Calculated properties

Crystal & Symmetry & Theory & Result & experiment \\
\hline
MgTiRuRh & F-43m, #216 & r²SCAN & shear modulus 80.3 GPa; Young's modulus 210 GPa; Poisson ratio 0.31; density 7.92 g/cm³; hydrostatic bulk modulus 180 GPa; universal anisotropy index 0.05 & - \\
Sc6P2TeSe3 & C2/m & r²SCAN & shear modulus 53.9 GPa; Young's modulus 133 GPa; Poisson ratio 0.23; density 4.64 g/cm³; hydrostatic bulk modulus 83.5 GPa; universal anisotropy index 0.34 & - \\
chalcopyrite CaGeN2 & - & r²SCAN & shear modulus 54.7 GPa; Young's modulus 143 GPa; Poisson ratio 0.31; density 4.45 g/cm³; hydrostatic bulk modulus 111 GPa; universal anisotropy index 4.3 & - \\
YTaSi & P4/nmm, #129 & r²SCAN & shear modulus 61.8 GPa; Young's modulus 157 GPa; Poisson ratio 0.27; density 7.96 g/cm³; hydrostatic bulk modulus 112 GPa; universal anisotropy index 2.1 & - \\
LaAsO3 & R3m, #160 & r²SCAN & shear modulus 11.8 GPa; Young's modulus 32.9 GPa; Poisson ratio 0.39; density 4.31 g/cm³; hydrostatic bulk modulus 27.0 GPa; universal anisotropy index 5.3 & - \\
La6Co5GeC5 & Pmmm, #47 & r²SCAN & shear modulus 41 GPa; Young's modulus 109 GPa & - \\
Ta7Fe6 & R-3m & r²SCAN & shear modulus 97 GPa; Young's modulus 251 GPa & Young's modulus 257 GPa (nanoindentation) \\
MgPtGa & P-62m & r²SCAN & shear modulus 26.6 GPa; Young's modulus 74.1 GPa; Poisson ratio 0.39; density 9.50 g/cm³; hydrostatic bulk modulus 109 GPa; universal anisotropy index 4.7 & - \\
La6NiAl2 & P-62m & r²SCAN & shear modulus 18.4 GPa; Young's modulus 47.6 GPa; Poisson ratio 0.29; density 5.94 g/cm³; hydrostatic bulk modulus 38.4 GPa; universal anisotropy index 0.21 & - \\
TiTa2Fe8Al & P3m1, #156 & r²SCAN & shear modulus 102 GPa; Young's modulus 254 GPa & - \\
CaIr2Si2 & I4/mmm, #139 & r²SCAN & shear modulus 101 GPa; Young's modulus 247 GPa; Poisson ratio 0.23; density 9.58 g/cm³; hydrostatic bulk modulus 149 GPa; universal anisotropy index 0.25 & - \\
FeNi2Rh5 & I4/mmm & r²SCAN & shear modulus 114 GPa; Young's modulus 294 GPa; Poisson ratio 0.29; density 11.1 g/cm³; hydrostatic bulk modulus 237 GPa; universal anisotropy index 0.67 & - \\
Ti4AuSnN2 & P-6m2, #187 & r²SCAN & shear modulus 83.3 GPa; Young's modulus 215 GPa; Poisson ratio 0.29; density 8.05 g/cm³; hydrostatic bulk modulus 173 GPa; universal anisotropy index 0.05 & - \\
NbZn2 Laves phase & - & r²SCAN & shear modulus 95.4 GPa; Young's modulus 238 GPa; Poisson ratio 0.25; density 8.40 g/cm³; hydrostatic bulk modulus 156 GPa; universal anisotropy index 0.00 & - \\
C13H14Br2Ti & C2/c, #15 & r2SCAN+rVV10 & shear modulus 5.0 GPa; Young's modulus 13.0 GPa; Poisson ratio 0.31; density 2.00 g/cm³; hydrostatic bulk modulus 11.4 GPa; universal anisotropy index 1.9 & - \\
SrPt2Ga5 & Immm & r²SCAN & shear modulus 41.5 GPa; Young's modulus 107 GPa; Poisson ratio 0.29; density 9.06 g/cm³; hydrostatic bulk modulus 84.5 GPa; universal anisotropy index 0.17 & - \\
CoNi & P-6m2 & r²SCAN & shear modulus 103 GPa; Young's modulus 268 GPa & CoNi (fcc, Fm-3m): shear modulus 69.6 GPa, Young's modulus 183.4 GPa (tensile test) \\
Y2PdPt3Al4 & P-4m2, #115 & r²SCAN & shear modulus 20.8 GPa; Young's modulus 59.3 GPa; Poisson ratio 0.42; density 8.88 g/cm³; hydrostatic bulk modulus 129 GPa; universal anisotropy index 3.8 & - \\
Bi4FeS7 & C2/m & r²SCAN & shear modulus 22.3 GPa; Young's modulus 55.9 GPa; Poisson ratio 0.26; density 6.31 g/cm³; hydrostatic bulk modulus 37.2 GPa; universal anisotropy index 1.5 & - \\
Pd2OF3 & Pm, #6 & r²SCAN & shear modulus 27.1 GPa; Young's modulus 74.1 GPa; Poisson ratio 0.37; density 6.14 g/cm³; hydrostatic bulk modulus 90.4 GPa; universal anisotropy index 2.7 & - \\
Li2Pd2H5 & P4/mmm, #123 & GGA-PBEsol & shear modulus 44 GPa; Young's modulus 113 GPa & - \\
Ca6PtAg & Amm2, #38 & r²SCAN & shear modulus 12.4 GPa; Young's modulus 32.1 GPa; Poisson ratio 0.30; density 3.47 g/cm³; hydrostatic bulk modulus 26.0 GPa; universal anisotropy index 0.51 & - \\
TlNbF6 & R-3 & r2SCAN+rVV10 & shear modulus 12 GPa; Young's modulus 30 GPa & - \\
Sr2CrN3 & P-1, #2 & r²SCAN & shear modulus 49.0 GPa; Young's modulus 126 GPa; Poisson ratio 0.28; density 4.79 g/cm³; hydrostatic bulk modulus 94.9 GPa; universal anisotropy index 0.59 & - \\